inverse spinel SnZn₂O₄ [Imma], O self-interstitial by r2SCAN with HSE06 band edges → zero phonon line (electron capture at charge +1) 1.70 eV, relaxation energy (electron capture at charge +1) 0.88 eV, mean phonon energy (electron capture at charge +1) 85 meV, lower bound on the Huang Rhys factor (electron capture at charge +1) 10.4, classical barrier to nonradiative capture (electron capture at charge +1) 0.19 eV, emission peak if radiative (electron capture at charge +1) 0.82 eV
FeTcHfSb [F4̄3m] by DFT-r2SCAN → energy above hull 169 meV/atom, cohesive energy 5.15 eV/atom, density 12 g/cm³, formation energy with spin-orbit coupling -0.186 eV/atom
CrMnZnTe₃ [P1] by r2SCAN+rVV10 → largest atomic moment 4.37 μB, magnetisation 0.00 T, lead of parallel spins over the best other order -41 meV per magnetic atom
Ir₃Ti₂Ca [P4/mmm] by DFT-PBEsol → density of states within about 0.4 eV of the Fermi level 0.603 states/eV per atom
CeLi₂S₃ [C2/m] by DFT-r2SCAN → hole mass (at 2° from [101]) 1.8 m_e, hole mass (along [10−1]) 2.2 m_e, hole mass (along b) 2.7 m_e
beta-Cr₂CaO₄ by r2SCAN+U → energy of formation -2.71 eV per atom [experimental value: formation enthalpy = -1830 kJ/mol (298 K, thermochemical tables)]
ordered PbZr₀.₅Ti₀.₅O₃ [R3] by DFT-r2SCAN → electrons per atom (filled shells, Pb 6s) 1.8, band centre from the valence band top (filled shells, Pb 6s) -5.47 eV, electrons per atom (filled shells, Pb 6p) 0.9, band centre from the valence band top (filled shells, Pb 6p) -3.11 eV, electrons per atom (filled shells, Zr 4d) 1.8, band centre from the valence band top (filled shells, Zr 4d) -3.40 eV
Ag₂PTeSe₄ [P1] by r2SCAN+rVV10 → elastic constant (C11) 47.9 GPa, elastic constant (C12) 23.2 GPa, elastic constant (C13) 21.5 GPa, elastic constant (C22) 55.4 GPa, elastic constant (C23) 27.2 GPa, elastic constant (C33) 47.3 GPa
LaBS3 [C2/m], Al substituting for B, 1 in 8 by DFT-HSE06 → substitution energy -1.43 eV
Zn₂Ag₂LaMg [P3̄m1] by DFT-HSE06 → lowest optical phonon at the zone centre (negative if imaginary) 61.29 cm⁻¹
NaInZrBr6 [P-31c] by DFT-r2SCAN → r2SCAN gap without the coupling 1.62 eV
Rb2K3IO6 [C2/m] by DFT-r2SCAN (remark: has imaginary modes; without LO-TO splitting) → top optical phonon 634 cm⁻¹
FeMnP₂ [Pmc2₁] by DFT-r2SCAN → nearest neighbours (Fe–P) 2.21 Å, nearest neighbours (Mn–P) 2.28 Å
H₁₂O₄HfNbF₁₂ [P1̄] by r2SCAN+rVV10 → bulk modulus 17 GPa
La3Mg7Pt4 [C2/m] by DFT-r2SCAN → states at Fermi level with spin-orbit coupling 0.62 per eV per atom, cohesive energy with spin-orbit coupling 3.90 eV/atom
ordered Cd₀.₄Zn₀.₆S₀.₆Se₀.₄ [Imm2], biaxial ε_∥ = +3%, (010) plane by MACE-MPA-0+D3(BJ) (machine-learned potential) → volume 23.8 Å³ per atom
Sr2C3 [Fdd2], holes by HSE06 + spin-orbit coupling → Seebeck coefficient at 900 K (doping 1e+18 per cm³) 720 μV/K, Seebeck coefficient at 900 K (doping 1e+19 per cm³) 522 μV/K, Seebeck coefficient at 900 K (doping 1e+20 per cm³) 325 μV/K, Seebeck coefficient at 900 K (doping 1e+21 per cm³) 144 μV/K
ScSbSe₃ [R3m] by r2SCAN+rVV10 → lattice thermal conductivity in its best direction at 300 K by the Boltzmann equation in r2SCAN 3.93 W/(m K)
CaCu5In2 [Immm] by DFT-r2SCAN → permittivity at 633 nm (ε1) -17, permittivity at 633 nm (ε2) 10
Fe9Se10 [P-1] by DFT-HSE06 → net moment 1.79 μB per atom
WNb₄Ta₃ [P4/mmm] by DFT-r2SCAN → wavelength (dip in reflectance) 600 nm, reflectance (dip in reflectance) 50 %
Zn₃Cu₃Rh₂ [Pmmm] by DFT-r2SCAN → energy of formation -0.29 eV per atom
NiBa₂AsN [P4/mmm] by DFT-r2SCAN → unscreened plasma energy of free electrons 3.90 eV, least unscreened plasma energy over polarisations 0.75 eV, lowest plasmon 9.33 eV, interband onset 0.89 eV, sunlight absorbed by an opaque piece 56 %
MoLuO₄ [C2/c], (010)-oriented surface, terminated by 2 O, with Lu beneath by r2SCAN+U → computed gap at face 0.70 eV